Computed values

r2SCAN meta-GGA run on hexagonal Al3 Ni1 Si2 Zr3 (P-62m) finished: dNN(Ni–Al) = 2.49 angstrom, dNN(Al–Si) = 2.60 angstrom, dNN(Zr–Ni) = 2.65 angstrom
r2SCAN meta-GGA run on tetragonal Ag1 Au1 Zr2 (P4mm) finished: mean Bader effective charge QB of Zr = 1.02 e, mean Bader effective charge QB of Ag = -0.67 e, mean Bader effective charge QB of Au = -1.18 e
PBE0 run on cubic Sc2O3 (Ia-3), N on O's site next to Zr on Sc's site (remark: N_O–Zr_Sc(+5) has rearranged away from the named sites; N_O–Zr_Sc(+5) may not be converged) finished: pair binding energy (> 0 is attractive) for (N_O–Zr_Sc)^5+ formed from N_O^4+ + Zr_Sc^1+ = -1.20 eV
vdW-DF-cx run on monoclinic Cr1 N2 Ta1 (Cm) (remark: doubtful: it includes the strain energy of another functional's geometry) finished: heat of formation = -1.22 eV/atom
HSE06 + SOC run on monoclinic Ca3 O6 W1 (P2_1/c), hole carriers (remark: The holes are so heavy that they may hop rather than move in bands, which the calculation assumes) finished: absolute Seebeck coefficient S(T = 600 K) at doping level N = 1e+18 cm⁻³ = 835 μV K⁻¹, absolute Seebeck coefficient S(T = 600 K) at doping level N = 1e+19 cm⁻³ = 636 μV K⁻¹, absolute Seebeck coefficient S(T = 600 K) at doping level N = 1e+20 cm⁻³ = 438 μV K⁻¹, absolute Seebeck coefficient S(T = 600 K) at doping level N = 1e+21 cm⁻³ = 238 μV K⁻¹
r2SCAN meta-GGA run on hexagonal Cu2 Li1 Sn1 (P6_3/mmc) finished: heat of formation = -0.19 eV/atom
r²SCAN+rVV10 run on monoclinic Bi1 Ga2 Sr1 (P2_1/m) finished: strontium electric field gradient (Vzz) = 2.97 ×10²¹ V/m², EFG asymmetry (Sr) = 0.07, magnitude of e²qQ/h at the Sr site = 21.9 MHz, highest NQR transition frequency for Sr = 3.64 MHz, bismuth electric field gradient (Vzz) = -77.4 ×10²¹ V/m², EFG asymmetry (Bi) = 0.72
DFT-LDA run on tetragonal Ga3 La2 Y1 (P4/mmm) finished: lowest ω_opt(Γ) (< 0 if imaginary) = 65.04 1/cm
r2SCAN meta-GGA run on orthorhombic Ag2 Ca1 (Imma), (121) surface finished: electron work function = 3.31 eV
r²SCAN with HSE06 band edges run on orthorhombic Ag1 B1 Hg2 S4 (Pmn2_1), F_S, 4b (0.21 0.68 0.58), allowed μi giving the lowest defect E_form finished: energy of formation for net charge +1 with the electron chemical potential at the VBM = -0.30 eV, energy of formation for net charge -1 with the electron chemical potential at the VBM = 1.95 eV, energy of formation for net charge -2 with the electron chemical potential at the VBM = 4.20 eV
r²SCAN+rVV10 run on tetragonal Ga2 Te3 (I4_1md) finished: bulk elastic modulus = 22 GPa
r²SCAN+rVV10 run on trigonal Bi1 Sb2 Te3 (P-3m1) finished: C_abs/V of a small sphere in water (400–700 nm) = 6.6 μm²/μm³, C_abs/V of a small sphere in water (700–1350 nm) = 1.6 μm²/μm³
rev-vdW-DF2 run on rutile (TiO2) finished: unit-cell edge length a = 4.614 angstrom, unit-cell edge length c = 2.956 angstrom [expt.: a = 4.594 Å (rutile)]
r²SCAN+rVV10 run on amorphous Si58Y37Al5 oxynitride with 44% N (remark: a learned potential made the glass) finished: density = 3.90 g cm⁻³
r²SCAN+rVV10 with HSE06 band edges run on orthorhombic SiAs2 (Pbam), C on As's site, site 4h at 0.05 0.89 0.5 finished: E_ZPL (electron capture, initial charge 0) = 1.19 eV, relaxation energy E_rel (electron capture, initial charge 0) = 0.20 eV, mean phonon energy Eph for capture of an electron by the 0 charge state = 46 meV, lower bound on the Huang–Rhys factor S for electron capture in charge state 0 = 4.3, classical electron capture barrier ΔEb (initial charge 0) = 1.23 eV, luminescence band maximum for radiative capture of an electron by the defect with charge 0 = 0.99 eV
r²SCAN+rVV10 run on monoclinic C22H27Cl2NPb (C2) finished: E_hull = 192 meV per atom, cohesive energy per atom = 4.66 eV/atom, density = 1.83 g cm⁻³, SOC-corrected formation energy = -0.067 eV/atom
r2SCAN meta-GGA run on tetragonal Ge1 Sc1 Sm1 (I4/mmm) finished: 4p orbital population per Ge atom (occupied states) = 3.3, centroid of the occupied Ge 4p PDOS (EF = 0) = -2.12 eV
r²SCAN+rVV10 run on BaPtCl4 (I-4m2) finished: mean Bader effective charge QB of Ba = 1.62 e, mean Bader effective charge QB of Pt = 0.57 e, mean Bader effective charge QB of Cl = -0.55 e
r2SCAN meta-GGA run on monoclinic Al1 Ga1 In1 Ir2 Pd1 Ta3 (Pm), uniaxial strain ∥ [001]: +1.5% finished: V/N = 16.3 Å³ per atom
r2SCAN meta-GGA run on orthorhombic O4 Pd1 Y2 (Pbca), T/K = 300 finished: wavenumber below which modes carry 50% of the heat in a polycrystal with 100 nm grains = 95 1/cm, wavenumber below which modes carry 90% of the heat in a polycrystal with 100 nm grains = 274 1/cm
r2SCAN meta-GGA run on orthorhombic In2 Pd3 Ti1 (Cmmm) finished: titanium electric field gradient (Vzz) = -1.02 ×10²¹ V/m², EFG asymmetry (Ti) = 0.97, magnitude of e²qQ/h at the Ti site = 6.09 MHz, highest NQR transition frequency for Ti = 1.17 MHz
DFT (PBEsol) run on BaSrPt2As2 (P-3m1) finished: heat of formation = -0.99 eV/atom
r2SCAN meta-GGA run on Na3NiAg2Sn3 (P-62m), (11-21) surface, no spin finished: surface energy per unit area = 0.55 J/m²
r²SCAN with HSE06 band edges run on double perovskite Sr2NdTaO6, Ti_Ta (remark: further charges may be stable) finished: E_ZPL (electron capture, initial charge 0) = 4.08 eV, relaxation energy E_rel (electron capture, initial charge 0) = 1.03 eV, mean phonon energy Eph for capture of an electron by the 0 charge state = 53 meV, lower bound on the Huang–Rhys factor S for electron capture in charge state 0 = 19.4, classical electron capture barrier ΔEb (initial charge 0) = 2.26 eV, luminescence band maximum for radiative capture of an electron by the defect with charge 0 = 3.05 eV